Calculated properties

Task: estimate the GGA-PBEsol result for Ru2Ta (I4/mmm, #139).
Answer: average volume per atom 14.8 A^3/atom

Q: What does r2SCAN meta-GGA give for Zn2Ga3Al6 (R-3m)?
A: The average volume per atom is 16.0 A^3/atom.

Q: What does MACE-MPA-0 (machine-learned potential) give for HgAgS (C2/m, #12) (remark: doubtful: it relaxed to a cell whose proportions differ from the given one's by over 8%)?
A: The average volume per atom is 26.4 A^3/atom.

Q: What does r2SCAN meta-GGA give for AlLaSr (P6_3/mmc, #194)?
A: The average volume per atom is 32.8 A^3/atom.

Q: What does r2SCAN meta-GGA give for WZn3PrN5 (P6_3mc, #186)?
A: The average volume per atom is 15.2 A^3/atom.

Task: estimate the r2SCAN meta-GGA result for MoHf2C3 (P-3m1, #164).
Answer: average volume per atom 11.7 A^3/atom

Q: What does PET-MAD-S 1.6 (machine-learned potential) give for SnPdF6 (R-3, #148) (-0.75% (0001) biaxial strain)?
A: The average volume per atom is 14.0 A^3/atom.

Q: What does vdW-DF2 give for rhombohedral sodium azide?
A: The average volume per atom is 14.7 A^3/atom.

Q: What does HSE06 hybrid DFT give for ordered Na0.75Li0.25DyPd6O8 (Imm2, #44)?
A: The average volume per atom is 11.7 A^3/atom.

Task: estimate the PET-OMat-S (machine-learned potential) result for chalcopyrite cadmium silicon phosphide (uniaxial [110] strain of +2.4%).
Answer: average volume per atom 21.9 A^3/atom

Task: estimate the r2SCAN meta-GGA result for AgGd5S8 (I-4, #82).
Answer: average volume per atom 21.2 A^3/atom

Q: What does r²SCAN+rVV10 give for V3Se5 (P-1, #2)?
A: The average volume per atom is 20.0 A^3/atom.

Experiment gives SnO2 (P42/mnm) a volume of 11.92 Å³/atom (diffraction).
Q: What does HSE06 hybrid DFT give for pyrite-type tin dioxide (Pa-3, #205)?
A: The average volume per atom is 11.0 A^3/atom.

Task: estimate the r2SCAN meta-GGA result for Sr3Mg2Zn (P4/mmm).
Answer: average volume per atom 34.2 A^3/atom

Task: estimate the r²SCAN+rVV10 result for La4Sb2Te (I-42d, #122).
Answer: average volume per atom 32.1 A^3/atom

Task: estimate the r2SCAN meta-GGA result for V2GaN (P63/mmc).
Answer: average volume per atom 11.7 A^3/atom

Q: What does GGA-PBEsol give for Zn2Ni3CoSc6 (I4mm, #107)?
A: The average volume per atom is 16.0 A^3/atom.

As measured, SrSeO3 (P21/m) has a volume of 15.29 Å³/atom (295 K, diffraction).
Task: estimate the GGA-PBEsol result for SrSeO3 (strontium selenite) (P2_1/m, #11).
Answer: average volume per atom 15.1 A^3/atom

Task: estimate the r²SCAN+rVV10 result for ordered MgTe0.75S0.25 (Pmm2, #25).
Answer: average volume per atom 30.3 A^3/atom

Q: What does GGA-PBEsol give for Fr3KBr4 (Cmmm)?
A: The average volume per atom is 45.9 A^3/atom.

Task: estimate the r2SCAN meta-GGA result for SrCoGa5 (P4/mmm).
Answer: average volume per atom 18.4 A^3/atom

Task: estimate the r2SCAN meta-GGA result for PuCuBaS3 (Cmcm, #63).
Answer: average volume per atom 24.0 A^3/atom

Q: What does MACE-MPA-0 (machine-learned potential) give for CoFeMn2 (Amm2, #38) (1/1 superlattice)?
A: The average volume per atom is 10.7 A^3/atom.

As measured, V6O13 (C2/m) has a volume of 11.49 Å³/atom (diffraction).
Q: What does GGA-PBE give for V6O13 (hexavanadium tridecaoxide) (C2/m, #12)?
A: The average volume per atom is 11.6 A^3/atom.